F2 I1 Pb1 Rb1 in Cmcm
functional: hybrid DFT (HSE06)
calculated least direct gap: 4.33 eV
calculated band gap with spin-orbit coupling: 3.66 eV
calculated least direct gap with spin-orbit coupling: 3.66 eV

O6 Pu1 Sr1 Y1 in P-31c
functional: hybrid DFT (HSE06)
calculated least direct gap: 3.30 eV

Ca1 H2 O2 in P-3m1
functional: rVV10
calculated least direct gap: 4.01 eV

Ca1 O6 Sn2 Sr1 in P4/mmm
functional: hybrid DFT (HSE06)
calculated least direct gap: 4.26 eV

In3 O7 W1 in P1
functional: hybrid DFT (HSE06)
calculated least direct gap: 1.07 eV

Cs2 F7 Nb1 in C2/c
functional: hybrid DFT (HSE06)
calculated least direct gap: 6.72 eV
calculated band gap with spin-orbit coupling: 6.71 eV

Cl1 Nb1 O2 in Pnma
functional: hybrid DFT (HSE06)
calculated least direct gap: 3.45 eV
calculated band gap with spin-orbit coupling: 3.43 eV

Bi1 In1 S2 Se1 in P2<sub>1</sub>/m
functional: hybrid DFT (HSE06)
calculated least direct gap: 2.22 eV
calculated band gap with spin-orbit coupling: 1.82 eV
calculated least direct gap with spin-orbit coupling: 2.03 eV

Hf1 La2 Li1 O9 Ti1 Y1 in P-1
functional: hybrid DFT (HSE06)
calculated least direct gap: 5.21 eV
calculated band gap with spin-orbit coupling: 5.21 eV

Li1 N2 O6 Rb1 in R-3
functional: hybrid DFT (HSE06)
calculated least direct gap: 4.64 eV

Mg1 Se3 Zn2 in Cc
functional: hybrid DFT (HSE06)
calculated least direct gap: 2.84 eV

Cu2 Hf1 S5 Sr2 in C2/m
functional: DFT (r2SCAN)
calculated least direct gap: 0.67 eV
calculated band gap with spin-orbit coupling: 0.40 eV

C<sub>14</sub>H<sub>19</sub>NO in P2<sub>1</sub>
functional: hybrid DFT (HSE06)
calculated least direct gap: 4.98 eV
calculated band gap with spin-orbit coupling: 4.92 eV

rock-salt MgS
functional: GW (G₀W₀@r2SCAN)
calculated least direct gap: 5.70 eV
quasiparticle weight at valence top: 0.79
quasiparticle weight at conduction bottom: 0.83

O24 Re5 V5 in C2
functional: hybrid DFT (HSE06)
calculated least direct gap: 1.22 eV
density: 4.69 g/cm³
energy above competing phases: 60 meV/atom

corundum-type Cr<sub>2</sub>O<sub>3</sub>
functional: r2SCAN0
calculated least direct gap: 6.16 eV
measured: Cr2O3 (corundum, R-3c): smallest direct gap = 3.2 eV (film, 300 K, UV-Vis-IR absorption)

double perovskite Ba<sub>2</sub>CaWO<sub>6</sub> in Fm-3m
functional: GW (G₀W₀@r2SCAN)
calculated least direct gap: 4.81 eV
quasiparticle weight at valence top: 0.75
quasiparticle weight at conduction bottom: 0.81
calculated band gap with spin-orbit coupling: 4.74 eV
calculated least direct gap with spin-orbit coupling: 4.80 eV
measured: Ba2CaWO6 (I4/m): band gap = 3.6 eV (powder, diffuse reflectance), optical gap = 3.6 eV (at room temperature, from the onset of optical absorption)

zinc-blende InAs in F-43m, on the r2SCAN+rVV10 structure
functional: HISS
calculated least direct gap: 0.74 eV
measured: band gap = 0.35 eV (zincblende, 300 K)

Al2 Hg1 Sb4 Si1 in I-42m
functional: hybrid DFT (HSE06)
calculated least direct gap: 1.17 eV

Cr2 O8 Pa1 Sb1 in I-4m2
functional: r2SCAN+U
calculated least direct gap: 0.51 eV
calculated band gap with spin-orbit coupling: 0.42 eV

C<sub>7</sub>H<sub>15</sub>BF<sub>3</sub>N<sub>3</sub>O<sub>3</sub>S in P-1
functional: hybrid DFT (HSE06)
calculated least direct gap: 6.16 eV
calculated band gap with spin-orbit coupling: 6.15 eV

Na1 O5 P1 Te1 in P-1
functional: DFT (r2SCAN)
calculated least direct gap: 4.38 eV
calculated band gap with spin-orbit coupling: 4.23 eV
measured: band gap = 3.83 eV (powder, 298 K, UV-vis-NIR diffuse reflectance)

Ge2 Mg1 O7 Sr2 in P-42<sub>1</sub>m
functional: hybrid DFT (HSE06)
calculated least direct gap: 5.58 eV

Bi1 O8 Sc2 Ta1 in Cmmm
functional: hybrid DFT (HSE06)
calculated least direct gap: 1.90 eV
calculated band gap with spin-orbit coupling: 1.95 eV
calculated least direct gap with spin-orbit coupling: 1.95 eV

defect chalcopyrite HgIn<sub>2</sub>Te<sub>4</sub>
functional: hybrid DFT (HSE06)
calculated least direct gap: 1.30 eV
measured: band gap = 0.86 eV